r²SCAN gives ordered RbTa0.5Nb0.5O3 (space group I4mm, tetragonal) a net moment of 0.00 μB per atom.
r²SCAN gives La2Rh3AuGe4 (space group P-4m2) a plasma frequency of 4.06 eV, a rms Fermi velocity of 4.49 ×10⁵ m/s, a resistivity times mean free path of 13.9 ×10⁻¹⁶ Ω m², a lowest plasma frequency of 2.28 eV, a highest plasma frequency of 4.71 eV and a resistivity times mean free path along best axis of 10.5 ×10⁻¹⁶ Ω m².
r2SCAN+rVV10 with HSE06 band edges gives N on Se's site in Ag2CdSiSe3S (space group Cm) (site 4b at 0.12 0.22 0.72) a unpaired electrons (charge 0) of 1 and a unpaired electrons (charge -1) of 0.00.
r2SCAN with HSE06 band edges gives interstitial H (H_i) in orthorhombic Sb2O3 (space group Pccn, orthorhombic) (growth conditions most conducive to defect formation) a formation energy with Fermi level at valence band top (charge +1) of -0.81 eV and a formation energy with Fermi level at valence band top (charge -1) of 3.64 eV.
HSE06 predicts that KLiSbBr6 (space group P312) has a calculated least direct gap of 0.81 eV and a calculated band gap with spin-orbit coupling of 0.64 eV.
PET-OMat-S (machine-learned potential) predicts that LaYPtPd (space group F-43m, cubic) has a longitudinal speed of sound in a polycrystal of 3.421 km/s, a transverse speed of sound in a polycrystal of 1.377 km/s and an elastic Debye temperature of 162.6 K.
r2SCAN+rVV10 gives C28H22CuN8O6 (space group P-1, triclinic) a nearest neighbours (Cu–O) of 1.93 Å.
r²SCAN predicts that La2AlGe (space group P2_1/m, monoclinic) has a resistivity times mean free path along worst axis of 242 ×10⁻¹⁶ Ω m².
r2SCAN+rVV10 predicts that ordered ZrBr0.5Cl1.5 (space group P-6m2, hexagonal) has a hole mass (in the ab plane) of 0.46 m_e.
PBEsol gives MnFe3Ni2Ge2 (space group Fmmm, orthorhombic) a lowest optical phonon at the zone centre (negative if imaginary) of 85.30 cm⁻¹.
r²SCAN predicts that YZrAg (space group Cmcm, orthorhombic) has an interband ε2 (0.5 eV) of 65, an interband ε2 (0.75 eV) of 45, an interband ε2 (1 eV) of 36, an interband ε2 (1.25 eV) of 27, an interband ε2 (1.5 eV) of 26 and an interband ε2 (2 eV) of 19.
r²SCAN predicts that LaIrF7 (space group P2_1/c, monoclinic) has a field gradient Vzz (La) of -10.2 ×10²¹ V/m², a field gradient's asymmetry (La) of 0.59, a quadrupole coupling size (La) of 50.8 MHz and a highest NQR line (La) of 10.5 MHz.
r2SCAN shifted to the HSE06 gap predicts that Li6ReO6 (space group P-1, triclinic) has a calculated onset above band gap of 0.10 eV, an onset of direct absorption at 10 per μm of 1.78 eV, a direct absorption at 589 nm of 13 per μm and an efficiency of an ideal solar cell 0.5 μm thick by direct absorption of 16.3 %.
r2SCAN+rVV10 gives MgF2 (space group P2/m, monoclinic) a share of the equilibrium shape on its main form of face of 30 % and a sphericity of the equilibrium shape of 0.80.
r²SCAN gives LaCuOSe (space group P4/nmm, tetragonal) a highest polar longitudinal frequency of 541 cm-1.
r2SCAN+U+rVV10 gives TlCuPuBr6 (space group C2/c) an energy above hull of 66 meV/atom, a density of 5.58 g/cm³ and a formation energy with spin-orbit coupling of -1.157 eV/atom.
r²SCAN predicts that Np4PuS5 (space group I4/m, tetragonal) has a sizes of spin moments (with spin-orbit coupling, Np) of 3.48 μB and a sizes of spin moments (with spin-orbit coupling, Pu) of 4.70 μB.
r²SCAN gives YPd7Sb2 (space group I4/mmm, tetragonal) a mean Bader charge (Y) of 1.74 e, a mean Bader charge (Pd) of -0.41 e and a mean Bader charge (Sb) of 0.56 e.
LDA predicts that Zr2PtS6 (space group P-3m1, trigonal) (+2% uniaxial deformation along [1-100]) has an energy relative to the unstrained cell of 3.642 meV/atom and a uniaxial stress, positive in tension of 2.965 GPa.
HSE06 gives Rb2CrCl4 (space group I4/mmm, tetragonal) a lowest optical phonon at the zone centre (negative if imaginary) of 48.57 cm⁻¹.
r2SCAN+rVV10 predicts that the (0001) surface plane of MgZnScAlS5 (space group P3m1, trigonal) has a surface energy of 0.36 J/m².
r2SCAN+U gives Ba2CoNbO6 (space group I4/mmm, tetragonal) (300 K) a frequency below which heat is carried (50%) of 91 cm-1 and a frequency below which heat is carried (90%) of 260 cm-1.
r2SCAN+rVV10 gives Ba4BiTe3 (space group Pm-3m, cubic) a plasma frequency of 1.77 eV, a rms Fermi velocity of 3.65 ×10⁵ m/s, a resistivity times mean free path of 61.4 ×10⁻¹⁶ Ω m² and a spin polarisation of current of -86 %.
r2SCAN+rVV10 predicts that Ca2Ga2O2Se3 (space group P-3m1, trigonal) (600 K) has a lattice thermal conductivity within one 100 nm grain (a) of 3.9 W/(m K), a lattice thermal conductivity within one 100 nm grain (b) of 3.9 W/(m K) and a lattice thermal conductivity within one 100 nm grain (c) of 0.41 W/(m K).
r2SCAN+rVV10 gives Nb5S8 (space group P312, trigonal) a density of 4.98 g/cm³, an energy above competing phases of 12 meV/atom, a cohesive energy of 5.83 eV/atom and a states at Fermi level of 0.28 per eV per atom.
r²SCAN gives MoNiAs (space group Pnma, orthorhombic) a magnetisation of 0.24 T and a spin polarisation at Fermi level of 8 %.
vdW-DF2 gives orthorhombic As a calculated band gap of 0.33 eV. In the lab, As (Cmce) shows a band gap of 0.29 eV (quoted from a scanning tunnelling study).
r²SCAN predicts that Sr2Ag4Zn3Al (space group P-4m2, tetragonal) has a field gradient Vzz (Sr) of 1.27 ×10²¹ V/m², a field gradient's asymmetry (Sr) of 0.35, a quadrupole coupling size (Sr) of 9.33 MHz, a highest NQR line (Sr) of 1.54 MHz, a field gradient Vzz (Al) of -1.09 ×10²¹ V/m² and a field gradient's asymmetry (Al) of 0.00.
r²SCAN gives ThAsSe (space group P4/nmm) an absorption of a small sphere in water (400 to 700 nm) of 12 μm²/μm³ and an absorption of a small sphere in water (700 to 1350 nm) of 12 μm²/μm³.
r²SCAN gives In8Ga3Bi2 (space group C2/m, monoclinic) a calculated band gap of 0.00 eV.
rMS-RPBEl gives La2YInN (space group P4/mmm, tetragonal) (remark: doubtful: it includes the strain energy of another functional's geometry) an energy of formation of -0.88 eV per atom.
r2SCAN+rVV10 with HSE06 band edges predicts that the lanthanum scandate (001)–antimony (0001) interface has an electron barrier of 3.47 eV.